BKO2 [#36] by DFT-r2SCAN => cell volume per atom 14.3 A^3/atom [measured: BKO2 (R-3c): volume = 14.37 Å³/atom (diffraction)]